Computed values

formula	symmetry	system	functional	electronic heat capacity coefficient γ [mJ/(mol K²)]	measured
Pt2NiAg3	C2/m, No. 12	on the lattice of Pt2NiCu3	PBEsol+DMFT	9.180	-
KNi2Se2	I4/mmm	on the lattice of KNi2S2	PBEsol+DMFT	16.205	KNi2Se2 (I4/mmm): Sommerfeld coefficient = 44 mJ/(mol K²) (with a mass enhanced only at low temperatures, from 2 to 10 K, by heat capacity, on a powder)
NbFeIrNi	Pmmm, No. 47	-3% biaxial strain in the (001) plane	PBEsol+DMFT	16.548	-
Y6HfTiO2	P4/mmm	1 + 1 superlattice	PBEsol+DMFT	31.17	-
ScRu3Sn2	P-3m1	(10-10) surface, 7.8 Å film	PBEsol+DMFT	12.990	-
ZrMn2P2	I4/mmm	-	PBEsol+DMFT	12.780	-
LuCu2O4	I41/a, No. 88	-	PBEsol+DMFT	21.280	-
Rh2AlB2	I4/mmm, No. 139	-	PBEsol+DMFT	4.945	-